DFT results

When cubic ZnS (+3% biaxial strain in the (001) plane) is calculated with PET-OMat-S (machine-learned potential), the energy relative to the unstrained cell is 9.703 meV/atom and the mean in-plane stress, positive in tension is 2.475 GPa.

We ran MACE-MPA-0 (machine-learned potential) on Sc3InN4 (Pm-3m) and found that its lowest optical phonon at the zone centre (negative if imaginary) is 160.4 cm⁻¹.

Experiment gives unstrained Li (Im-3m) a plasma energy of 6.4 eV (by fitting optical data) and a plasma energy of 6.4 eV (Drude fit to optical data). We ran DFT (PBEsol) on body-centered cubic Li (-2.25% biaxial strain in the (111) plane, other dimensions held) and found that its density of states within about 0.2 eV of the Fermi level is 0.477 states/eV per atom, its mean Fermi velocity is 8.316 10⁵ m/s, its Drude plasma energy (mean over directions) is 6.818 eV, its Drude plasma energy (in the basal plane) is 6.850 eV, its Drude plasma energy (along c) is 6.755 eV and its resistivity times mean free path, ρλ (mean over directions) is 9.131 10⁻¹⁶ Ω m².

We ran CHGNet 0.3.0 (machine-learned potential) on B3 AlAs (-0.75% biaxial strain in the (110) plane) and found that its lowest optical phonon at the zone centre (negative if imaginary) is 157.1 cm⁻¹.

When PtNaRbS2 (Cmc2_1, orthorhombic) is calculated with r2SCAN+rVV10, the formation energy is -1.02 eV/atom.

When BaSrMn2O6 (P-6m2) (1 + 1 superlattice) is calculated with PBE+U, the largest spin moment on one atom is 3.003 μB.

When V2NbFeO8 (Imm2, orthorhombic) is calculated with r2SCAN+U (remark: the magnetic order is undecided), the largest atomic moment is 3.97 μB, the magnetisation is 0.00 T and the lead of parallel spins over the best other order is -19 meV per magnetic atom.

When Ag3Ni (P-6m2, hexagonal) is calculated with revPBE (remark: doubtful: it includes the strain energy of another functional's geometry), the formation energy is 0.24 eV/atom.

We ran HSE06 hybrid DFT on BaRbBr3 (Pnma, orthorhombic) and found that its computed band gap is 5.64 eV.

We ran PBEsol+DMFT at 600 K with a fixed double counting on Ni3GeH (Pm-3m, cubic) and found that its magnetic ions' share of the states at the poorer edge of the gap by DMFT, taken as 0 if there is no gap or a wide band sets it is 0.0 %.

Experimentally, Ag2Yb (Imma) has a volume of 22.93 Å³/atom (diffraction). When Ag2Yb (Imma, orthorhombic) is calculated with PBEsol, at 300 K with vibrations, the volume at 300 K with vibrations by PBEsol is 21.81 Å³ per atom.

When Cs3Sb2Br9 (P-3m1) is measured, the volume is 37.80 Å³/atom (diffraction). We ran r2SCAN+rVV10 on Cs3Sb2Br9 (P-3m1, trigonal) and found that its volume is 36.6 Å³/atom.

When Al3Ga3AsP5 (P1, triclinic) (at 0.5 GPa) is calculated with GLLB-SC, the computed band gap is 2.51 eV.

We ran r2SCAN meta-GGA on MgPt2Au (P4/nmm) and found that its volume is 15.9 Å³/atom.

When HfN (Fm-3m) is measured, the density is 13840 kg/m³, or 13.84 g/cm³. When HfN (P6_3/mmc, hexagonal) is calculated with DFT (PBEsol), the density is 14.00 g/cm³ and the states at Fermi level is 0.32 per eV per atom.

We ran TPSS on Si4C3Ge (Pmm2, orthorhombic) and found that its density of states within about 0.4 eV of the Fermi level is 0.104 states/eV per atom.

We ran DFT (PBEsol) on BaPbMo2O8 (I-4) and found that its volume is 15.5 Å³/atom.

When LaNaSiSe4 (P2_1, monoclinic) is calculated with r2SCAN+rVV10, the formation energy is -1.41 eV/atom.

When AlCu2Ru (Fm-3m, cubic) is calculated with PET-OMAD-S (machine-learned potential), the lowest optical phonon at the zone centre (negative if imaginary) is 181.9 cm⁻¹.

We ran r2SCAN+rVV10 on the (001) facet of KAs4O6F (C2/m, monoclinic) and found that its surface semilocal ionisation energy is 5.53 eV and its surface semilocal electron affinity is 1.96 eV.

Experiment gives VKCl3 (phase not stated) a formation enthalpy of -235.1 kcal/mol. We ran r2SCAN+U+rVV10 on VKCl3 (Pnma, orthorhombic) and found that its formation energy is -1.88 eV/atom.

When Sc2Te3 (Immm, orthorhombic) is calculated with r2SCAN meta-GGA, the electronic permittivity is 12.07.

We ran r2SCAN+rVV10 on BiSrLiSe3 (Imm2, orthorhombic) and found that its volume is 26.5 Å³/atom.

We ran r2SCAN+rVV10 on PtInGa (F-43m) and found that its width of the hyperbolic range of photon energy is 0.00 eV, its chroma C* is 33, its lightness L* is 86, its redness a* is 1, its yellowness b* is 33 and its least plasma energy over polarisations is 8.14 eV.